Calculated properties

PBEsol+DMFT run on TiTe3Se (space group Ama2, #40) finished: electronic specific-heat coefficient γ = 4.570 mJ/(mol K²)
PBEsol+DMFT run on HfMo2N2 (space group Immm) finished: electronic specific-heat coefficient γ = 6.895 mJ/(mol K²)
PBEsol+DMFT run on TaNbV2N4 (space group Pmm2, #25) finished: electronic specific-heat coefficient γ = 1.352 mJ/(mol K²)
PBEsol+DMFT run on ZrNi2P2 (space group I4/mmm, #139), +0.5% isotropic strain within the (100) plane finished: electronic specific-heat coefficient γ = 4.560 mJ/(mol K²)
PBEsol+DMFT run on Ti2SiGe (space group Pmc21) finished: electronic specific-heat coefficient γ = 2.292 mJ/(mol K²)
PBEsol+DMFT run on BaNbS3 (space group Pm-3m, #221) finished: electronic specific-heat coefficient γ = 4.015 mJ/(mol K²)
PBEsol+DMFT run on PdSe2 (space group Pa-3) finished: electronic specific-heat coefficient γ = 5.550 mJ/(mol K²)
PBEsol+DMFT run on Ag7PdAl (space group Imm2, #44) finished: electronic specific-heat coefficient γ = 7.209 mJ/(mol K²)
PBEsol+DMFT run on HfTi2AlC4 (space group Pmmm), on the lattice of HfZr2AlC4 finished: electronic specific-heat coefficient γ = 7.008 mJ/(mol K²)
PBEsol+DMFT run on Co8Ge (space group I4/mmm, #139) finished: electronic specific-heat coefficient γ = 147.06 mJ/(mol K²)
PBEsol+DMFT run on Pt2Cu, (0001)-oriented slab, ~13 Å thick, outermost Pt replaced by Pd finished: electronic specific-heat coefficient γ = 7.908 mJ/(mol K²)
PBEsol+DMFT run on Zr2NiAu (space group Pmc2_1, #26) finished: electronic specific-heat coefficient γ = 10.712 mJ/(mol K²)
PBEsol+DMFT run on Hf2Mn4Al3 (space group P-3m1), on the lattice of Ti2Mn4Al3 finished: electronic specific-heat coefficient γ = 64.062 mJ/(mol K²)
PBEsol+DMFT run on Ag2Pd2Ni (space group P2/m, #10) finished: electronic specific-heat coefficient γ = 16.475 mJ/(mol K²)
PBEsol+DMFT run on RhAl7 (space group P4/mmm, #123) finished: electronic specific-heat coefficient γ = 6.336 mJ/(mol K²)
PBEsol+DMFT run on VRu, (110) film, about 8 Å thick finished: electronic specific-heat coefficient γ = 6.460 mJ/(mol K²)
PBEsol+DMFT run on TaTcIrAl (space group P-43m, #215) finished: electronic specific-heat coefficient γ = 2.636 mJ/(mol K²)
PBEsol+DMFT run on PdPtZn2O4 (space group R-3m, #166), superlattice with a 1 + 1 repeat finished: electronic specific-heat coefficient γ = 9.760 mJ/(mol K²)
PBEsol+DMFT run on Ni6Zn2C (space group Fm-3m, #225) finished: electronic specific-heat coefficient γ = 3.357 mJ/(mol K²)
PBEsol+DMFT run on Ta2NiAl3 (space group P6_3/mmc, #194) finished: electronic specific-heat coefficient γ = 4.374 mJ/(mol K²)
PBEsol+DMFT run on NiSiP2 (space group P-4m2), +0.5% biaxial strain in the (001) plane finished: electronic specific-heat coefficient γ = 5.032 mJ/(mol K²)
PBEsol+DMFT run on PtCo3Al (space group Imm2, #44), at the lattice parameters of PtCu3Al finished: electronic specific-heat coefficient γ = 82.70 mJ/(mol K²)
PBEsol+DMFT run on Heusler NbCo2Al finished: electronic specific-heat coefficient γ = 25.992 mJ/(mol K²)
PBEsol+DMFT run on Sr2YScNi4Zn2 (space group C222, #21) finished: electronic specific-heat coefficient γ = 14.17 mJ/(mol K²)
PBEsol+DMFT run on RuIrNi3Al5 (space group P4mm, #99) finished: electronic specific-heat coefficient γ = 11.68 mJ/(mol K²)
PBEsol+DMFT run on WRu2Co (space group R-3m, #166) finished: electronic specific-heat coefficient γ = 32.252 mJ/(mol K²)
PBEsol+DMFT run on ScIrCoSn (space group F-43m, #216) finished: electronic specific-heat coefficient γ = 33.668 mJ/(mol K²)
PBEsol+DMFT run on Co2Ni3 (space group I4/mmm, #139), (001) surface plane, film 17.5 angstroms in thickness finished: electronic specific-heat coefficient γ = 138.50 mJ/(mol K²)
PBEsol+DMFT run on Ni3S (space group Cmcm, #63), at the lattice parameters of Pd3S finished: electronic specific-heat coefficient γ = 170.48 mJ/(mol K²)
PBEsol+DMFT run on TiMoFe2As4 (space group Pm, #6), at the lattice parameters of CrMoFe2As4 finished: electronic specific-heat coefficient γ = 62.072 mJ/(mol K²)
PBEsol+DMFT run on TiNb3Co7Al (space group R3m) finished: electronic specific-heat coefficient γ = 54.95 mJ/(mol K²)
PBEsol+DMFT run on SrRuO3 (space group I4/mcm), +1% biaxial strain in the (110) plane finished: electronic specific-heat coefficient γ = 39.635 mJ/(mol K²); vs expt.: SrRuO3 (Pnma): Sommerfeld coefficient = 30 mJ/(mol K²) (from 1 to 7 K, by relaxation calorimetry, on a polycrystal)